DFT results

With r²SCAN's bands fitted to HSE06's (with spin-orbit coupling), we obtain for CdGaSbS (Pmn21) (temperature: 900, bands: hse06, carriers: electrons, doping: 19) a HSE06 band gap of the underlying bands, including spin–orbit coupling of 0.92 eV.
Calculations on CoPd6V2 (Fmmm) with r²SCAN+SOC yield an orbital contribution to the Co magnetic moment with spins oriented along the c axis of 0.063 μ_B.
With DFT-r2SCAN, we obtain for β-Bi2O11Ti4 a ΔE_hull of 0.0 meV/atom, a cohesive energy of 5.96 eV per atom, a ρ_calc of 6.29 g cm⁻³ and a heat of formation with spin-orbit effects included of -2.695 eV per atom. As measured, Bi2O11Ti4 (C2/c) has a density of 6.1 g/cm³ (single crystal, pycnometric).
Calculations on wurtsalt N2ZnZr with DFT-r2SCAN yield an ε(0) of 37.
Calculations on S5Tl2 (C2/m) (with the lattice vectors of Tl2Se5) with DFT-PBEsol yield a direction-averaged hole mass mh (harmonic mean) of 0.448 m0.
Calculations on the (110) surface of zinc-blende AlAs (F-43m) (ending in AlAs over AlAs, from the bulk band edges) with DFT-HSE06 yield a surface electron affinity χ of 3.7 eV. Experimentally, AlAs (zincblende, F-43m) has a surface electron affinity of 3.51 eV (298 K).
With DFT-r2SCAN, we obtain for Hf2N3Sc (C2/m) a smallest principal value of ħω_p of 6.74 eV, a ratio of the second-largest to the largest principal plasma energy of 0.97, a total solar absorptance of a smooth, flat surface of 16 %, a luminous transmittance in daylight (10 nm film) of 81 %, a plasmonic quality factor −ε1/ε2 at 633 nm of 9.09 and a reflectance (633 nm) of 94 %.
Calculations on h-BN (P63/mmc) (+3% shear deformation between [0001] and [1-100]) with r²SCAN+rVV10 yield a frequency of the lowest Γ-point optical mode (negative values denote imaginary frequencies) of 51.65 1/cm.
Calculations on the (110) AsMgPd surface (F-43m) with DFT-PBEsol yield a work function φ of 4.4 eV.
Calculations on FeHf2Mn (P4/mmm) with r²SCAN+SOC yield a MAE density of -4.30 MJ/m³, a magnetic anisotropy energy (MAE) of -0.91 meV per magnetic atom and a spin magnetization of 0.57 T.
Calculations on AsGePZn (Cc) with r²SCANh, of the electrons alone, at long wavelengths yield a linear birefringence of 0.052 and a refr. index of 3.281.
With r²SCAN+rVV10, we obtain for Br6Na3Sm (R-3) (remark: 4f levels left out) a band gap pressure coefficient of -21.8 meV/GPa, a calculated dE_g/d ln V of 0.39 eV, a calculated derivative of the smallest direct gap with respect to ln V of -0.08 eV and a K of 18.1 GPa.
Calculations on Ca2PdZn4Ge3 (P-4m2) with DFT-r2SCAN yield a number of electrons in occupied 4d states per Pd atom of 9.5, a centre of gravity of the occupied Pd 4d states with respect to the Fermi energy of -2.96 eV, a number of electrons in occupied 3d states per Zn atom of 10, a centre of gravity of the occupied Zn 3d states with respect to the Fermi energy of -7.66 eV, a number of electrons in occupied 4s states per Ge atom of 1.7 and a centre of gravity of the occupied Ge 4s states with respect to the Fermi energy of -8.82 eV.
With DFT-r2SCAN, we obtain for IrTiV2 (P42/mmc) a formation energy from the elements of -0.6 eV per atom.
With PET-MAD-S 1.6 (machine-learned potential), we obtain for Ca3AuN (Pm-3m) (+1.2% uniaxial strain along [001]) a frequency of the lowest Γ-point optical mode (negative values denote imaginary frequencies) of 64.80 1/cm.
Calculations on CrGaMn6N2 (P4/mmm) with DFT-r2SCAN yield a Cr 3d partial density of states at the Fermi level per eV per Cr atom of 0.17, a Mn 3d partial density of states at the Fermi level per eV per Mn atom of 0.37, a Ga 4s partial density of states at the Fermi level per eV per Ga atom of 0.024, a Ga 4p partial density of states at the Fermi level per eV per Ga atom of 0.35 and a N 2p partial density of states at the Fermi level per eV per N atom of 0.056.
With r²SCAN+rVV10, we obtain for In2Te3 (C2/m) a mean Bader effective charge QB of In of 0.83 e and a mean Bader effective charge QB of Te of -0.55 e.
Calculations on S2Se2SnV (Pm) ((100) plane strained biaxially by +4.5%, remaining dimensions unchanged) with DFT (LDA) yield an electronic DOS in a window of about ±0.2 eV centered on the Fermi energy of 0.552 states/eV per atom, a spin polarization around the Fermi energy of 7.87 % and a largest atomic spin magnetic moment of 0.429 μ_B.
With r²SCAN+U, we obtain for YCrWO6 (P-31c) a principal component of the electric field gradient at the tungsten site of 8.65 ×10²¹ V/m², an asymmetry parameter of the electric field gradient at W of 0.00, a principal component of the electric field gradient at the oxygen site of -2.51 ×10²¹ V/m², an asymmetry parameter of the electric field gradient at O of 0.80, an abs(CQ) for O of 1.55 MHz and a maximum oxygen nuclear quadrupole resonance (NQR) frequency of 0.425 MHz.
With rVV10, we obtain for C6H5I2N (P212121) a volume per atom of 14 A^3/atom. Experiment gives C6H5I2N (P212121) a volume of 14.58 Å³/atom (200 K, diffraction).
Calculations on HfLi2N8Sc4V2 (P3m1) with DFT-r2SCAN yield a volume per atom of 10 A^3/atom.
Calculations on GaNi14P (P4/mmm) with DFT-r2SCAN yield a Ni 3d partial density of states at the Fermi level per eV per Ni atom of 1.24, a Ga 4s partial density of states at the Fermi level per eV per Ga atom of 0.074, a Ga 4p partial density of states at the Fermi level per eV per Ga atom of 0.19 and a P 3p partial density of states at the Fermi level per eV per P atom of 0.27.
With DFT-r2SCAN, we obtain for LaRuZn (P21/c) a mean imaginary part of the interband dielectric function from 800 to 2500 nm of 38.
With DFT-r2SCAN, we obtain for B2Hf2Ru5Si (P4/mbm) a principal component of the electric field gradient at the hafnium site of -13.4 ×10²¹ V/m², an asymmetry parameter of the electric field gradient at Hf of 0.01, an abs(CQ) for Hf of 1092 MHz, a maximum hafnium nuclear quadrupole resonance (NQR) frequency of 234 MHz, a principal component of the electric field gradient at the silicon site of 2.57 ×10²¹ V/m² and an asymmetry parameter of the electric field gradient at Si of 0.00.
Calculations on a nearest-neighbor O(P)–O(P) pair in GaP with DFT-r2SCAN (remark: the host may rearrange around O_P–O_P(0)) yield a metastable (+/0) donor level above the valence band of 0.10 eV and a metastable (0/-) acceptor level above the valence band of 1.83 eV.
With DFT-r2SCAN, we obtain for CuGe3V12 (Pmmm) a single-crystal elastic constant C44 of 65.8 GPa, a single-crystal elastic constant C55 of 75.1 GPa and a single-crystal elastic constant C66 of 67.1 GPa.
Calculations on Zn vacancy in Cu2ZnGeTe4 (I-4) (in the growth that favours it most) with r²SCAN+rVV10 with HSE06 band edges yield a formation energy with the Fermi level at midgap of 0.52 eV.
Calculations on pyrochlore Ir2Lu2O7 with DFT-r2SCAN yield an interband part of Im ε(ω) at a photon energy of 3 eV of 0.48 and an interband part of Im ε(ω) at a photon energy of 5 eV of 2.5.
With DFT-r2SCAN, we obtain for BaNiAl9 (P63/mmc) a minimum Ni–Al interatomic distance of 2.47 angstrom and a minimum Ba–Al interatomic distance of 3.40 angstrom.
With DFT-HSE06, we obtain for C4MoNb6Ta (P3m1) a volume per atom of 14 A^3/atom.
With r²SCAN+U, we obtain for K3Sc2MoO6 (C2/m) a number of electrons in occupied 2p states per O atom of 5.1 and a centroid of the occupied O 2p PDOS (E_VBM = 0) of -3.05 eV.
With r²SCAN+rVV10, we obtain for CsCeFeS3 (P21/m) a ΔE_hull of 54 meV/atom, a cohesive energy of 4.80 eV per atom and a ρ_calc of 4.00 g cm⁻³.